ordered Zr0.8Ti0.2Mg (space group No. 123), ε_biax = +2% in the (001) plane
functional: HSE06
density of electronic states g(E) within roughly 0.2 eV on either side of the Fermi level: 0.395 states/eV per atom

Sr2MgZnN (space group No. 123)
functional: PET-MAD-S 1.6 (machine-learned potential)
arithmetic mean of the Voigt and Reuss shear moduli: 29.91 GPa
Hill Young's modulus E_H: 73.58 GPa
elastic tensor component C11: 84.63 GPa
elastic tensor component C12: 13.84 GPa
elastic tensor component C13: 26.44 GPa
elastic tensor component C33: 113.8 GPa

15R-ZnS, ε_biax = +1.6% in the (0001) plane
functional: HSE06
computed minimum direct band gap: 3.325 eV
measured: unstrained ZnS (sphalerite, F-43m): band gap = 3.67 eV

ordered In0.5Al0.5P (space group No. 115), aluminum self-interstitial (Al_i), optimal growth conditions for forming the defect
functional: r2SCAN with HSE06 band edges
remark: further charges may be stable
defect formation energy ΔH_D,q (q = +3, E_F = E_V): 0.05 eV
defect formation energy ΔH_D,q (q = +2, E_F = E_V): 1.08 eV
defect formation energy ΔH_D,q (q = +1, E_F = E_V): 2.51 eV
defect formation energy ΔH_D,q (q = 0, E_F = E_V): 4.62 eV
defect formation energy ΔH_D,q (q = -1, E_F = E_V): 6.57 eV

chalcopyrite AgFeSe2
functional: revPBE+D3
remark: in its own antiferromagnetic order
magnetic moment per atom: 0.00 Bohr magnetons per atom

CaMn2O5 (space group No. 59), under uniaxial strain of +3% in the [001] direction
functional: MS2
highest spin magnetic moment among all atomic sites: 2.516 μ_B

CuCdAlTe3 (space group No. 8), tellurium-site vacancy (V_Te), at (0.83, 0, 0.61), Wyckoff 2a
functional: r2SCAN+rVV10 with HSE06 band edges
remark: further charges may be stable
transition level ε(0/2-) measured from the VBM: 1.04 eV
transition level ε(0/2-) measured down from the CBM: 0.47 eV

CrCoAl (space group No. 107)
functional: RPA@r2SCAN
remark: doubtful: it includes the strain energy of another functional's geometry
formation energy per atom: -0.14 eV atom⁻¹

In3Al3SiS8 (space group No. 5)
functional: HSE06
computed band gap E_g: 1.04 eV

K2BaSb2O7 (space group I4/mmm)
functional: r2SCAN
m_h* (ab plane): 3.3 mₑ
c-axis hole effective mass: 5.6 mₑ

Na3Li3CrBr8 (space group No. 12)
functional: r2SCAN+U+rVV10
n-type DOS effective mass: 2.8 mₑ
conduction-band effective DOS at 300 K: 1.2e+20 cm⁻³
energy offset of the next same-spin conduction band: 3.26 eV
separation between E_c↑ and E_c↓: 2.21 eV
m_h: 3.3 mₑ
hole DOS effective mass: 2.0 mₑ

P (space group No. 166), P = 4 GPa
functional: HSE06+D3
computed band gap E_g: 1.56 eV
measured: P (black phosphorus (orthorhombic, layered), Cmce) at ambient pressure: band gap = 0.26 eV (77 K, scanning tunnelling spectroscopy)